What is the ionization energy of rubidium? It is 4.18 eV.

The measured ionization energy of Cf is 6.28 eV.